DFT results

## K₂PdC₂ (#164)
G₀W₀@r2SCAN results
electrons' onset of fast impact ionisation by G0W0: 5.46 eV
computed band gap by G0W0, as the ionisation rates use it: 2.48 eV
lifetime of electrons 15 eV above the conduction bottom by G0W0: 0.59 fs
experimental value: optical gap 2.55 eV (at the absorption edge's inflection point, at an unstated temperature, by diffuse reflectance, on a powder)